First-principles data

Compound, Space group, Case, Functional, Result, measured
orthorhombic Mn2CdPbF8, "Cmmm, orthorhombic", -, r²SCAN+U, effective hole mass parallel to a 2.1 m_e; hole mass along the b-axis 38 m_e, -
Ca2Au2Sb, Immm, -, r²SCAN+rVV10, N(E_F) with SOC 0.38 per eV per atom, -
strontianite (strontium carbonate), "Pnma, orthorhombic", -, r²SCAN, V_zz(Sr) 1.10 ×10²¹ V/m²; EFG asymmetry parameter η at the Sr site 0.07; Sr NQCC (absolute value) 8.11 MHz; highest zero-field quadrupole resonance frequency of the Sr nuclei 1.35 MHz; V_zz(C) 3.12 ×10²¹ V/m²; EFG asymmetry parameter η at the C site 0.03, "field gradient asymmetry = 0.16 (for Sr, by nuclear magnetic resonance, on a powder), quadrupole coupling = 8.4 MHz (for Sr, for ⁸⁷Sr, by nuclear magnetic resonance, on a powder)"
monoclinic Mn4CaBaAs4, "Pm, monoclinic", (001)-plane biaxial strain: +2%, HSE06, magnetization M 0.00 Bohr magnetons per atom, -
rhombohedral Pt2IrCo2, "R-3m, rhombohedral", -, r²SCAN, heat of formation -0.04 eV/atom, -
Sc3Se4, C2/m, -, r²SCAN, ρ 4.66 g/cm³; energy above the convex hull of competing phases -11 meV/atom; energy of cohesion 5.14 eV/atom; total density of states (TDOS) at E_F 0.34 per eV per atom, -
orthorhombic IrCo, "Pmmn, orthorhombic", -, r²SCAN, cobalt 3d density of states at the Fermi energy per eV per cobalt atom 0.79; iridium 5d density of states at the Fermi energy per eV per iridium atom 0.68, -
NH4Be2(BO3)F2, R3, -, r²SCAN+rVV10 and r²SCAN, frequency ω of the strongest infrared-active mode 1303 cm⁻¹; highest infrared intensity among the vibrational modes 2126 km/mol; sum of IR intensities 8971 km/mol; highest polar longitudinal optical phonon frequency 3562 cm⁻¹, -